## Ag3SeS (P-1)
hybrid DFT (HSE06) results
computed band-gap energy: 0.00 eV

## IrGeP (Pmn21)
HSE06 + spin-orbit coupling results
Sa (undoped, 300 K): 188 μV/K
Sa (undoped, 600 K): 51 μV/K
Sa (undoped, 900 K): 4 μV/K
thermoelectric power of the undoped crystal parallel to the b axis at 300 K: -174 μV/K
thermoelectric power of the undoped crystal parallel to the b axis at 600 K: -176 μV/K
thermoelectric power of the undoped crystal parallel to the b axis at 900 K: -164 μV/K

## La2Rh5Zn12 (R-3m)
DFT (r2SCAN) results
Vzz at the La nucleus: 0.24 ×10²¹ V/m²
La-site field-gradient asymmetry parameter: 0.00
magnitude of the La quadrupole coupling constant: 1.19 MHz
highest zero-field quadrupole resonance frequency of the La nuclei: 0.255 MHz

## cubic perovskite CsCaCl3
hybrid DFT (HSE06) results
ΔHf: -2.44 eV per atom

## BiScIn2O6 (R3), at 600 K
DFT (r2SCAN) results
third-order force as a percentage of the second-order force for classical thermal displacements: 23
percentage contribution of four-phonon processes to the scattering of heat-carrying phonons: 12
coherence contribution to lattice thermal conductivity in percent: 28

## Ag2CuAl (P4mm)
DFT (r2SCAN) results
bulk modulus B0: 117 GPa

## Ca2GaSn (P21/m)
DFT (r2SCAN) results
Vzz at the Ga nucleus: 1.77 ×10²¹ V/m²
Ga-site field-gradient asymmetry parameter: 0.65
magnitude of the Ga quadrupole coupling constant: 7.33 MHz
highest zero-field quadrupole resonance frequency of the Ga nuclei: 3.91 MHz
Vzz at the Sn nucleus: 4.61 ×10²¹ V/m²
Sn-site field-gradient asymmetry parameter: 0.08

## LaInGe2 (P42mc)
DFT (r2SCAN) results
bare intraband plasma frequency ħω_p: 2.74 eV
minimum Drude plasma frequency over polarization directions: 1.46 eV
lowest plasmon energy ħω_pl: 13.23 eV
solar absorptance αs (opaque): 42 %
daylight transmittance of a 10 nm film: 19 %
spectral width of the indefinite-permittivity range: 0.00 eV

## K3Dy2TmSe6 (C2/m)
r2SCAN+rVV10 results
remark: 4f levels left out
convex hull distance ΔE_hull: 0.0 meV atom⁻¹
crystal density: 5.34 g cm⁻³

## LaY2SnN (P4/mmm)
DFT (r2SCAN) results
bulk modulus B0: 86 GPa

## LaAg4Sn2 (P42/mnm)
DFT (r2SCAN) results
ΔHf: -0.30 eV per atom

## Bi2Te3 (R3m)
r2SCAN+rVV10 results
bulk modulus B0: 29 GPa
observed: Bi2Te3 (alpha, rhombohedral tetradymite, R-3m): bulk modulus 32.5 GPa